Computed values

When a BiITe/WSi2N4 van der Waals heterostructure is calculated with HSE06 with r²SCAN's spin-orbit shift, the calculated band gap E_g of WSi2N4 is 2.73 eV.
We ran r²SCAN on orthorhombic LaCu3Ge (Cmcm) and found that its reflection dip wavelength λ_dip is 480 nm and its minimum reflectance of the dip is 42 %.
We ran HSE12 on Ta7Ni (I4/mmm) and found that its calculated band-gap energy is 0.00 eV.
When trigonal TlPt2S3 (P-3m1) (at 600 K) is calculated with r²SCAN, the κ_lat is 1.1 W/(m·K), the κ_lat without phonon-isotope scattering is 1.1 W/(m·K), the κ_ph with boundary scattering for 100 nm grains is 0.93 W/(m·K), the phonon thermal diffusivity D_ph is 0.59 mm²/s, the isochoric volumetric heat capacity is 1.81 MJ/(m³ K) and the anharmonic linewidth/frequency (heat-capacity-weighted, %) is 3.9.
We ran r²SCAN with HSE06 band edges on lanthanum substituting for strontium (LaSr) in monoclinic strontium selenite (P21/m) and found that its luminescence band width at 300 K for capture of a hole by the defect with charge -1 is 0.61 eV.
We ran HSE06 with spin–orbit coupling on tetragonal Ag5(PO4)Te (P4/nmm) and found that its a-axis electrical conductivity per relaxation time σ/τ of the undoped material at 900 K is 0.0017 ×10¹⁸ per Ω m s and its intrinsic c-axis conductivity per unit relaxation time (σ_c/τ) at T = 900 K is 0.0013 ×10¹⁸ per Ω m s.
We ran r²SCAN+rVV10 on Rb2HfIBr5 (I4mm) and found that its m_n* parallel to the (001) plane is 2.1 mₑ and its electron effective mass along the c axis is 0.93 mₑ.
We ran r²SCAN on monoclinic Zr2Te (C2/m) and found that its mean Zr Bader volume is 20.1 Å³ and its mean Te Bader volume is 29.8 Å³.
We ran r²SCAN shifted to the HSE06 gap on rhombohedral Mg2Sc3CrS8 (R-3m) and found that its static refractive index n(0) is 2.43, its electronic part of the relative permittivity (ε_el) is 5.92, its n(589 nm) is 2.61, its long-wavelength birefringence is 0.020, its birefringence at 589 nm is 0.027 and its Abbe value is 8.8.
In experiments on undoped SnSe2 (P-3m1), the band gap is 1.23 eV (piezoreflectance and absorption). We ran r²SCAN+rVV10 on hafnium substituting for tin (HfSn) in 1T-tin diselenide (P-3m1) (11.1% Hf) and found that its calculated largest gap near E_F is 0.884 eV and its calculated electronic gap between occupied and empty levels is 0.884 eV.
When NiH2F6 (C2/c) is calculated with r²SCAN+U, the ΔH_f is -1.49 eV atom⁻¹.
When tetragonal ThMgSi2 (I41/amd) is calculated with r²SCAN, the reflection dip wavelength λ_dip is 400 nm and the minimum reflectance of the dip is 50 %.